First-principles data

Crystal & Space group & System & experiment & Theory & Remark & Result \\
\hline
Gd$_{2}$Ti$_{2}$O$_{5}$Te$_{2}$ & I4/mmm, tetragonal & 155Gd Mössbauer spectrum & - & r2SCAN+rVV10 & - & isomer shift against a source in SmPd3 (Gd) 0.56 mm/s; quadrupole coupling (Gd) 3.61 mm/s; field gradient Vzz (Gd) 8.21 ×10²¹ V/m²; field gradient's asymmetry (Gd) 0.00 \\
CsH3P2O6 & P-1 & (011) surface, ending in 2 H over half a plane of O and O, from the bulk band edges & - & DFT (r2SCAN) & - & surface ionization energy 6.40 eV \\
P21/m ZrSe3(001) on C2/c BiO2(100) & - & - & - & r2SCAN+rVV10 & - & work of separation 0.253 J/m²; shortest distance across 3.35 Å; interface dipole -0.0222 eV \\
R-3m Bi2Se3(0001) on P42/nmc ZrO2(101) & - & - & - & r2SCAN+rVV10 with HSE06 band edges & - & valence offset (film less substrate) 2.35 eV; conduction offset (film less substrate) -3.13 eV \\
Mg$_{4}$AuZn$_{3}$ & R-3m, rhombohedral & - & - & DFT (r2SCAN) & - & resistivity times mean free path along worst axis 10.4 ×10⁻¹⁶ Ω m² \\
LuGaAl$_{2}$O$_{6}$ & P4/mmm, tetragonal & - & - & DFT (PBEsol) & - & volume 9.7 Å³ per atom \\
AuCu3-type ScIn$_{3}$ & - & - & volume = 22.18 Å³/atom (diffraction) & DFT (r2SCAN) & - & volume 22.6 Å³ per atom \\
CrIr$_{3}$ & P6$_{3}$/mmc, hexagonal & - & - & DFT (r2SCAN) & - & states at the Fermi level per eV per atom of its element (Cr 3d) 0.78; states at the Fermi level per eV per atom of its element (Ir 5d) 0.55 \\
PrRu2Ge2 & I4/mmm & - & - & DFT (r2SCAN) & - & shear modulus 70.4 GPa; Young's modulus 179 GPa; Poisson ratio 0.27; density 8.77 g/cm³; hydrostatic bulk modulus 130 GPa; universal anisotropy index 0.14 \\
amorphous 72.6SiO$_{2}$-18.5Sc$_{2}$O$_{3}$-8.9Y$_{2}$O$_{3}$ (mol%) & - & - & - & a learned potential & - & density 3.095 g/cm³; number density 74.076 atoms/nm³; mean coordination of the cations 4.853 \\
AlB$_{4}$N$_{5}$ & I-4, tetragonal & - & - & PET-OMAD-S (machine-learned potential) & - & lowest optical phonon at the zone centre (negative if imaginary) 432.9 cm⁻¹; mean lattice thermal conductivity at 300 K 158.8 W/(m K); lattice thermal conductivity across the c axis at 300 K 160.5 W/(m K); lattice thermal conductivity along the c axis at 300 K 155.4 W/(m K); mean lattice thermal conductivity at 300 K with a single isotope of each element 169.9 W/(m K) \\
scheelite-type ScVO$_{4}$ & I4$_{1}$/a, tetragonal & - & ScVO4 (I41/amd): optical gap = 3.49 eV (77 K, lowest band of the luminescence excitation spectrum) & GW (G0W0 from r2SCAN) & - & calculated smallest direct gap 4.083 eV \\
Sb(0001) on a B-terminated aluminium diboride-type YB$_{2}$(0001) substrate & - & - & - & r2SCAN+rVV10 & this method failed its lab check & work of separation 1.60 J/m²; work of adhesion (at most twice the metal's surface energy) 0.60 J/m²; contact angle 0 degrees \\
NiAgAl$_{2}$ & P4/mmm, tetragonal & - & - & DFT (r2SCAN) & - & states at the Fermi level per eV per atom of its element (Ni 3d) 0.28; states at the Fermi level per eV per atom of its element (Ag 4d) 0.035; states at the Fermi level per eV per atom of its element (Al 3p) 0.21 \\
PtSnTe$_{4}$ & P2/m, monoclinic & - & - & r2SCAN+rVV10 & - & shear modulus 19.9 GPa; Young's modulus 51.0 GPa; Poisson ratio 0.28; density 8.06 g/cm³; hydrostatic bulk modulus 29.2 GPa; universal anisotropy index 4.2 \\
Hf$_{3}$CoRu$_{2}$ & P4/mmm, tetragonal & - & - & DFT (r2SCAN) & - & calculated band gap with spin-orbit coupling 0.00 eV \\
Au$_{2}$SbS$_{2}$ & C2/m, monoclinic & - & - & hybrid DFT (HSE06) & - & electronic permittivity 8.76; refractive index 2.96; birefringence 0.171; reflectance below the gap 0.245; electronic polarisability 20.8 Å³ per formula unit \\
GaP/In0.25Al0.75P on In0.25Al0.75P(110) & - & - & - & HSE06 + spin-orbit coupling & - & electron barrier from the first layer into the second -0.327 eV; hole barrier from the first layer into the second 0.493 eV; calculated first layer's gap 2.039 eV; calculated second layer's gap 2.205 eV \\
Pm-3m SrTiO3(100) on I4/mmm Ca2ZnN2(001) & - & - & - & r2SCAN+rVV10 & - & work of separation 1.43 J/m²; shortest distance across 2.02 Å; interface dipole 2.87 eV \\
BaCa$_{2}$Te$_{3}$ & P-3m1, trigonal & - & - & r2SCAN+rVV10 & - & field gradient Vzz (Ba) -3.08 ×10²¹ V/m²; field gradient's asymmetry (Ba) 0.00; quadrupole coupling size (Ba) 17.6 MHz; highest NQR line (Ba) 8.78 MHz; field gradient Vzz (Ca) 0.26 ×10²¹ V/m²; field gradient's asymmetry (Ca) 0.00 \\
UK2Te3 & C2/m & - & - & r2SCAN+rVV10 & - & formation energy -1.23 eV per atom \\
R-3m Bi$_{2}$Se$_{3}$(0001) on Pnnm FeP$_{2}$(010) & - & - & - & r2SCAN+rVV10 & - & work of separation 0.55 J/m²; shortest distance across 2.29 Å; interface dipole -0.17 eV \\
Sr$_{2}$Pd$_{4}$Al$_{5}$ & Pnma, orthorhombic & - & - & DFT (r2SCAN) & - & states at the Fermi level 0.33 per eV per atom \\
W6Fe6C & Fd-3m & (111) surface, ending in 3 Fe over Fe & - & DFT (r2SCAN) & - & work function 3.86 eV \\